First-principles data

r²SCAN predicts that Co1 Fe1 Ge2 (Pm-3m, no. 221) has a density ρ of 8.88 g/cc, a decomposition energy (negative if stable) of 308 meV/atom, an energy of cohesion of 4.09 eV/atom and a N(EF) of 0.29 per eV per atom. GGA-PBEsol gives Cd4 Mg1 S1 Te4 (I-4m2, no. 119) a lowest q = 0 optical phonon frequency ν_opt (minus sign if imaginary) of 29.42 cm-1. r²SCAN predicts that Zr2Ta4Zn3C3 (C2/c) has a Zr 4d partial density of states at the Fermi level per eV per Zr atom of 0.85, a Ta 5d partial density of states at the Fermi level per eV per Ta atom of 0.64, a Zn 3d partial density of states at the Fermi level per eV per Zn atom of 0.019 and a C 2p partial density of states at the Fermi level per eV per C atom of 0.083. r2SCAN+U gives Co1 O4 V1 (C2/m, no. 12) (temp. 600 K) a lattice thermal conductivity along the a axis of 9.5 W/m·K, a b-axis lattice thermal conductivity of 13 W/m·K and a lattice thermal conductivity along the c axis of 7.5 W/m·K. r2SCAN with HSE06 band edges gives a H interstitial (H_i) in Cs1 F1 O7 P2 Si1 (P2_1, no. 4) (at the defect's most favorable μ limit) an E_form (EF at midgap) of 2.23 eV. r2SCAN+rVV10 predicts that Hf3 Ra4 S10 (I4/mmm, no. 139) has a formation energy relative to the convex hull of 0.0 meV/atom, an energy of cohesion of 5.56 eV/atom, a density ρ of 6.51 g/cc and an E_form (SOC) of -2.168 eV/atom. r2SCAN+rVV10 gives C18H10F6 (P-1) a mean C Bader volume of 9.8 Å3, a mean H Bader volume of 6.2 Å3 and a mean F Bader volume of 15.6 Å3. r²SCAN predicts that Fe3 Ga1 Ni4 (I4/mmm, no. 139) has a heat of formation of -0.16 eV/atom. r²SCAN predicts that hafnium monosulfide (I4_1md, no. 109) has a bulk modulus of 161 GPa. r2SCAN+rVV10 predicts that a-Hf0.87Lu0.13O1.935 (remark: a learned potential made the glass; this method failed its lab check; its conductivities tend to be low) has a 100 K thermal conductivity by the Allen-Feldman (AF) method of 0.420 W/m·K, a 150 K thermal conductivity by the Allen-Feldman (AF) method of 0.576 W/m·K, a 200 K thermal conductivity by the Allen-Feldman (AF) method of 0.696 W/m·K, a 250 K thermal conductivity by the Allen-Feldman (AF) method of 0.783 W/m·K, a 400 K thermal conductivity by the Allen-Feldman (AF) method of 0.924 W/m·K and a 500 K thermal conductivity by the Allen-Feldman (AF) method of 0.967 W/m·K. HSE06 predicts that C6H8BKN4 (Cmc21) has an ε∞ of 2.53, an index of refraction of 1.59, a birefringence Δn of 0.059, a reflectance R (hν < Eg) of 0.052 and a high-frequency polarizability α∞ of 16.8 Å³ per formula unit. r²SCAN predicts that Sb3 Sr1 (C2/m, no. 12) has a mean atomic volume of 34.2 Å³/atom. HSE06 with spin–orbit coupling predicts that p-type transport in As4 Ni2 Pd2 Ti1 Zr2 (Pm, no. 6) has a Seebeck coefficient α for a doping density of 1e+18/cm³ at 300 K of 2 μV K⁻¹, a Seebeck coefficient α for a doping density of 1e+19/cm³ at 300 K of 3 μV K⁻¹, a Seebeck coefficient α for a doping density of 1e+20/cm³ at 300 K of 10 μV K⁻¹ and a Seebeck coefficient α for a doping density of 1e+21/cm³ at 300 K of 29 μV K⁻¹. r2SCAN with spin–orbit coupling predicts that p-type transport in orthorhombic lanthanum dititanate (Cmc2_1, no. 36) has a Seebeck coefficient α for a doping density of 1e+18/cm³ at 600 K of 784 μV K⁻¹, a Seebeck coefficient α for a doping density of 1e+19/cm³ at 600 K of 585 μV K⁻¹, a Seebeck coefficient α for a doping density of 1e+20/cm³ at 600 K of 387 μV K⁻¹ and a Seebeck coefficient α for a doping density of 1e+21/cm³ at 600 K of 193 μV K⁻¹. r2SCAN+rVV10 gives a small electron polaron in t-barium tin tetrafluoride a self-trapping energy EST of 0.48 eV, a level position below the CBM of 1.93 eV, a lattice deformation energy of 1.45 eV and a hopping activation energy Ea of 0.09 eV. r²SCAN gives GdNbO4 (C2/c) a r2SCAN BTE mean free path Λ50 at 50% thermal conductivity accumulation at 300 K of 19.9 nm and a fractional four-phonon contribution to the inverse lifetime of heat-carrying phonons at 300 K from Boltzmann transport theory at the r2SCAN level of 8.0 %. optB86b-vdW predicts that F6 N1 O1 Ru1 Sc1 (Cm, no. 8) has a density ρ of 3.08 g/cc and a decomposition energy (negative if stable) of 37 meV/atom. r²SCAN gives Fe4 Ge6 Y1 (I-42m, no. 121) a nearest-neighbour bond length d(Fe–Ge) of 2.29 Å and a nearest-neighbour bond length d(Y–Ge) of 3.07 Å. HSE06, Reuss's bound, as under hydrostatic pressure gives xenotime holmium orthophosphate a bulk modulus of 146 GPa. As measured, it has a bulk modulus of 152 GPa (zircon, single crystal, 300 K, high-pressure single-crystal XRD). MACE-MPA-0 (machine-learned potential) gives BaCaO4 (Cmmm) (1 + 1 superlattice) a heat of formation of -1.92 eV/atom. PBEsol+DMFT predicts that chromium disilicide (Fddd, no. 70) (ε_biax = +3% in the (001) plane, all other strains zero) has a largest screened d-shell local moment in the paramagnetic phase of 0.057 μ_B, a maximum equal-time d-shell moment of 1.856 μ_B and a QP mass enhancement of 1.152. r2SCAN+U+rVV10 predicts that C8H18Cl3FeN2O6 (C2) has an average on-site plus induced spin moment μs per Fe of 5 μ_B. r2SCAN+rVV10 predicts that ML BiOI supported on Ir (110) has a rigid work of separation of 0.985 J/m^2, a monolayer–substrate separation of 2.546 Å and a contact work function of 4.987 eV. HSEsol predicts that Zr2Ir3Cd2 (R-3m) (+1.2% uniaxial strain along [1-100]) has an average DOS within approximately ±0.2 eV of the Fermi level of 0.391 states/eV per atom, a ΔE vs. the undeformed cell of 1.526 meV/atom and a tension-positive uniaxial stress of 2.111 GPa. r²SCAN predicts that Pt2 Ta1 (Cmcm, no. 63) has an unscreened intraband plasma energy of 4.36 eV, a minimum principal-axis bare plasma energy ħω_p,min of 3.89 eV, a lowest volume plasmon energy Ep of 12.25 eV, a solar absorptance of an opaque sample of 52 %, a luminous transmittance T_lum for a 10 nm thin film of 19 % and a hyperbolic bandwidth of 0.00 eV. GGA-PBEsol predicts that As1 Mn2 P1 Pt10 (I4/mmm, no. 139) (AFM stacking of FM (101) layers) has a mean atomic volume of 15.2 Å³/atom. r2SCAN+rVV10 gives Pnma NiSi(111) on R-3m KPrS2(10-14) a shortest interatomic distance across the interface of 2.18 Å and an interface dipole of 1.18 eV. r2SCAN+rVV10 predicts that amorphous As35Sb31Se34 (remark: a learned potential made the glass) has a harmonic specific heat at 500 K of 0.271 J g⁻¹ K⁻¹ and a harmonic specific heat at 600 K of 0.272 J g⁻¹ K⁻¹. r²SCAN predicts that Au5 Mg3 (P4/mmm, no. 123) has an Au 5d partial density of states at the Fermi level per eV per Au atom of 0.048. r²SCAN gives Al1 Nb1 Zr1 (I4/mmm, no. 139) a Zr 4d partial density of states at the Fermi level per eV per Zr atom of 1.22, a Nb 4d partial density of states at the Fermi level per eV per Nb atom of 1.05 and an Al 3p partial density of states at the Fermi level per eV per Al atom of 0.21. r2SCAN with spin–orbit coupling gives electrons in InSiTe3 (C2/m) (remark: The undoped crystal's own electrons and holes change the coefficient by 10 μV/K or more up to 10¹⁸ per cm³ at 600 K and up to 10¹⁹ at 900 K, and the second set's often at heavier doping and lower temperature too. Those values hang on the gap, and on giving electrons and holes the same relaxation time. r2SCAN usually makes a gap too narrow. HSE06 gives these bands a gap of 0.91 eV) a Seebeck coefficient α for a doping density of 1e+18/cm³ at 300 K of -497 μV K⁻¹, a Seebeck coefficient α for a doping density of 1e+19/cm³ at 300 K of -302 μV K⁻¹, a Seebeck coefficient α for a doping density of 1e+20/cm³ at 300 K of -132 μV K⁻¹ and a Seebeck coefficient α for a doping density of 1e+21/cm³ at 300 K of -45 μV K⁻¹. r2SCAN+rVV10 predicts that Ce1 Co1 Rb1 S3 (Cmcm, no. 63) has a heat of formation of -1.57 eV/atom.